DFT results

Within r²SCAN, LiAsSeS (Pm) is found to have a calculated E_gap of 0.4 eV.

Within HSE06, C30H44P2PtS2 (P-1) is found to have a calculated E_gap of 3.6 eV.

Within HSE06+D3(BJ), C14H4Se12 (P-1) is found to have a calculated E_gap of 1.7 eV.

Within HSE06, the lithium cadmium aluminum oxide LiCd2AlO4 (I-42m) (same cell size and shape as LiZn2AlO4) is found to have a calculated E_gap of 3.1 eV.

Experiment gives PtAs2 (Pa-3) a band gap of 0.5 eV (ceramic, thermal gap, approximate, resistivity vs temperature). sperrylite (PtAs2) was studied in r2SCAN+rVV10, where its calculated E_gap equals 0.4 eV.

Within LDA, the titanium aluminum silicide TiAlSi (Cmcm) is found to have a calculated E_gap of 0.0 eV.

the lead cadmium tin selenide Pb2CdSnSe4 (R-3m) was studied in HISS, where its calculated E_gap equals 0.7 eV.

Within HSE06, the strontium gadolinium oxide Sr2GdO4 (Pbam) is found to have a calculated E_gap of 0.5 eV.

Within HSE06, the rubidium copper uranium selenide RbCuUSe3 (Cmcm) is found to have a calculated E_gap of 2.1 eV.

InSeCl (P3m1) was studied in HSEsol, where its calculated E_gap equals 2.5 eV.

Within GGA-PBEsol, LuRu2GeSi (I4mm) is found to have a calculated E_gap of 0.0 eV.

Within r2SCANh, Cu2Al2Se3S (C2) is found to have a calculated E_gap of 2.4 eV.

Within SOGGA11, ordered RhCd0.5Hg1.5 (Cmmm) (under uniaxial strain of -1.5% in the [010] direction) is found to have a calculated E_gap of 0.0 eV.

Within r2SCAN+rVV10, PON3H6 (P21/c) is found to have a calculated E_gap of 5.3 eV.

In the lab, MgSiN2 (Pna21) shows a band gap of 5.6 eV (X-ray emission and absorption). orthorhombic MgSiN2 was studied in HSE06, where its calculated E_gap equals 5.5 eV.

Within GW (G0W0@r2SCAN), Mg3WO6 (R-3) is found to have a calculated E_gap of 5.6 eV.

Within HSE06, RbKCO3 (C2/c) is found to have a calculated E_gap of 5.7 eV.

VSeSN3Cl2 (P-1) was studied in PBEsol+DMFT, where its calculated E_gap equals 0.6 eV.

Within r2SCAN+rVV10, Fe2ScSbS5 (P-1) is found to have a calculated E_gap of 0.6 eV.

the potassium cadmium plutonium bromide KCdPu2Br8 (P2/m) was studied in r2SCAN+rVV10, where its calculated E_gap equals 0.0 eV.

Mo2S5 (P1) was studied in r2SCAN+rVV10, where its calculated E_gap equals 1.1 eV.

Be2PoTe (P3m1) was studied in HSE06 with spin-orbit coupling, where its calculated E_gap equals 1.8 eV.

Within CAM-B3LYP, the potassium rhenium hydride K2ReH9 (P-62m) (using the r²SCAN-relaxed structure) is found to have a calculated E_gap of 9.5 eV.

As measured, unstrained BaSi2 (Pnma) has a band gap of 1.24 eV (diffuse reflectance). Within SG4, SrSi2-type BaSi2 ((001)-plane biaxial strain: -1.2%) is found to have a calculated E_gap of 0.0 eV.